Computed values

[r²SCAN+U] Ca4UO5 [I4/m]: crystal density = 5.54 g/cm3, decomposition energy (negative if stable) = 164 meV/atom, DOS(E_F) = 0.19 per eV per atom
[GGA-PBEsol] BaMg2Sb2 [P-3m1, no. 164], +1.6% biaxial strain in the (0001) plane, other dimensions held: mean NN distance = 3.030 Å, shortest Sb nearest-neighbour distance = 2.908 Å, first-shell Sb bond distance (max.) = 2.929 Å
[r²SCAN] LuZn3 [Pnma, no. 62]: volume = 17.2 Å3/atom
[AM05] cubic ReO3, -2% biaxial strain in the (111) plane: volume = 12.9 Å3/atom; vs measured: unstrained ReO3 (Pm-3m): volume = 13.02 Å³/atom (diffraction)
[GGA-PBEsol] BGaAl2N4 [I-4, no. 82]: calculated VBM–CBM gap = 2.99 eV
[r²SCAN] LuNiP [I41md]: net magnetic moment μ = 0.00 μB per atom
[LDA] CrSi2 [P6422]: wavenumber of the lowest-lying optical phonon at the Brillouin zone centre (negative if imaginary) = 211.8 cm⁻¹
[a learned potential, on a structure that the potential relaxed and DFT didn't] LiMnO2 [Cm, no. 8]: MLIP-relaxed volume (no DFT relaxation) = 9.85 Å3/atom, energy of formation ΔE_f from a machine-learned interatomic potential at the geometry optimized with that potential rather than DFT = -2.168 eV atom⁻¹, MLIP energy above competing phases (MLIP-relaxed structure, no DFT relaxation) = 38 meV/atom; vs measured: LiMnO2 (Pmmn): volume = 9.17 Å³/atom (diffraction), formation enthalpy = -839.4 kJ/mol (powder, 300 K)
[HSE] Cs2CaGeBr6 [R-3, no. 148]: calculated minimum direct band gap = 4.06 eV
[GGA-PBE] ordered Sn1.5Ge2.5C [Imm2, no. 44], +3% biaxial strain in the (001) plane, other dimensions held: calculated VBM–CBM gap = 0.00 eV
[AM05] w-BN, +2.25% shear strain between [11-20] and [0001]: effective mass of electrons = 0.41 m₀
[r²SCAN] Li2BaRh4Ge2 [P4/mmm, no. 123]: crystal density = 7.66 g/cm3, atomisation energy per atom = 4.28 eV atom⁻¹, DOS(E_F) = 0.45 per eV per atom
[PBEsol, quasi-harmonic to first order] La3GaO [Pm-3m]: α_L (directional mean, 300 K, PBEsol) = 10.3 ×10⁻⁶ K⁻¹, linear thermal expansivity α averaged from 300 K to 1000 K using the PBEsol functional = 11.0 ×10⁻⁶ K⁻¹, average Grüneisen parameter at 300 K (PBEsol) = 1.38, PBEsol temperature derivative of pressure at constant volume at 300 K = 2.27 MPa/K
[r²SCAN] PrLuO3 [Cmcm, no. 63] (remark: 4f levels left out): calculated minimum direct band gap = 2.74 eV
[GGA-PBEsol] In3P2Sb [P3m1, no. 156], neutral In monovacancy (VIn) (next to 3 P and 1 Sb), under +2% of biaxial strain in the (0001) plane ({111} on the underlying cubic axes), 24-atom cell: mean outward displacement of first-shell atoms from the defect site = -0.655 Å, largest displacement magnitude among host-lattice atoms = 2.391 Å
[rev-vdW-DF2] TlSO3F [P21/m, no. 11]: crystal density = 4.96 g/cm3, decomposition energy (negative if stable) = -67 meV/atom
[r²SCAN] CuCoMnSe4 [Imma, no. 74]: crystal density = 6.21 g/cm3, decomposition energy (negative if stable) = 17 meV/atom, atomisation energy per atom = 3.63 eV atom⁻¹, DOS(E_F) = 0.30 per eV per atom
[r²SCAN] CuBeP [F-43m, no. 216]: formation energy per atom = -0.16 eV atom⁻¹
[HSE (25% exact exchange, 33% in cubic BN) defect energies in mass action] 10^18.8 cm⁻³ Be-doped BAs from growth at 865 °C and anion share 0.5: base-10 logarithm of the hole concentration per cm³ = 18.80, log10 of the solid solubility limit in atoms/cm³ = 18.93, dopant supersaturation = -0.0588 eV
[GGA-PBE] Ba2TmBiO6 [C2/m, no. 12]: crystal density = 7.79 g/cm3, decomposition energy (negative if stable) = -81 meV/atom
[r²SCAN] CeNiAl4 [Cmcm, no. 63]: crystal density = 4.80 g/cm3, decomposition energy (negative if stable) = -3 meV/atom, atomisation energy per atom = 4.39 eV atom⁻¹, DOS(E_F) = 0.53 per eV per atom
[r²SCAN] K2BiCl6 [P21/c, no. 14]: formation energy per atom = -1.53 eV atom⁻¹
[r²SCAN+rVV10] RbAgAl2Se4 [P2]: crystal density = 3.85 g/cm3, atomisation energy per atom = 3.76 eV atom⁻¹
[r²SCAN+rVV10] Tl2SiTeO6 [R3]: crystal density = 6.93 g/cm3, atomisation energy per atom = 4.54 eV atom⁻¹